Ta2Ru3 (I4/mmm)
functional: DFT-r2SCAN
saturation magnetic polarisation J_s: 0.072 T
Fermi-level spin polarization: 43 %

GaInNAs (Pmc2_1)
functional: DFT-HSE06
calculated smallest direct gap: 0.405 eV

Sc2CrCo3 (P63/mmc)
functional: r2SCAN + spin-orbit coupling
orbital moment per Sc atom (M ∥ c): -0.004 μB
orbital moment per Co atom (M ∥ c): 0.068 μB
orbital moment μ_L of Co for spins parallel to the a axis: 0.061 μB

Al4Cu4Ca3 (I-43m)
functional: DFT-r2SCAN
lightness in the CIE L*a*b* color space: 83
colour parameter a*: -1
b* value: 3
chroma in the CIE L*a*b* colour space: 3

InCo6O8 (Fm-3m)
functional: MACE-MPA-0 (machine-learned potential)
V/N: 13.5 A^3/atom

Ga2In3Mg8 (Cmmm)
functional: DFT-r2SCAN
plasma energy ħω_p: 3.82 eV
root-mean-square Fermi velocity: 6.87 ×10⁵ m/s
ρ_0λ product: 24.7 ×10⁻¹⁶ Ω m²
minimum plasma energy ħω_p: 3.57 eV
max. plasma freq.: 4.01 eV
product of resistivity and electron mean free path along the most favourable axis: 21.0 ×10⁻¹⁶ Ω m²

Mg3TaO2N2 (P4/mmm)
functional: DFT-r2SCAN
V/N: 9.9 A^3/atom

CoYbH3 (Pm-3m)
functional: r2SCAN shifted to the HSE06 gap
direct-transition absorption coefficient α(589 nm): 0.00 per μm
ideal solar cell efficiency η (thickness L = 0.5 μm, direct absorption): 8.2 %

LaSc2Br3At6 (Cm)
functional: BEEF-vdW
V/N: 43.6 A^3/atom

IrInS3 (R-3)
functional: r2SCAN+rVV10
enthalpy of formation: -0.61 eV per atom

P6/mmm TaB2(0001) on P-3m1 Ta2C(0001)
functional: r2SCAN+rVV10
ideal work of separation: 6.75 J/m²
shortest nearest-neighbour distance across the interface: 3.01 Å
contact potential difference: -0.147 eV

UGdBa2O6 (C2/m)
functional: r2SCAN+U
d_NN(U–O): 2.16 Å
d_NN(Gd–O): 2.29 Å
d_NN(Ba–O): 2.68 Å

potassium hexahydroxyplumbate (K2Pb(OH)6) (R-3), 300 K
functional: DFT-r2SCAN
median heat-carrier MFP: 13 nm
median v_g (heat carriers): 2.2 km/s

CoLaSi2 (Cmcm)
functional: DFT-r2SCAN
La 5d orbital occupancy per atom: 2.4
occupied La 5d band centre relative to E_F: -2.75 eV
La 4f orbital occupancy per atom: 0.2
occupied La 4f band centre relative to E_F: -1.78 eV
Co 3d orbital occupancy per atom: 8.0
occupied Co 3d band centre relative to E_F: -1.57 eV

trilithium tantalate (Li3TaO4) (Pmma)
functional: PET-OMat-S (machine-learned potential)
V/N: 10.4 A^3/atom
observed: Li3TaO4 (C2/c): volume = 9.43 Å³/atom (293 K, diffraction)

RbMgCl3·6H2O (C2/c)
functional: DFT-r2SCAN
Rb 4p orbital occupancy per atom: 6.0
VBM-referenced center of mass of the occupied Rb 4p partial DOS: -8.08 eV
O 2p orbital occupancy per atom: 5.1
VBM-referenced center of mass of the occupied O 2p partial DOS: -3.38 eV
H 1s orbital occupancy per atom: 0.4
VBM-referenced center of mass of the occupied H 1s partial DOS: -6.19 eV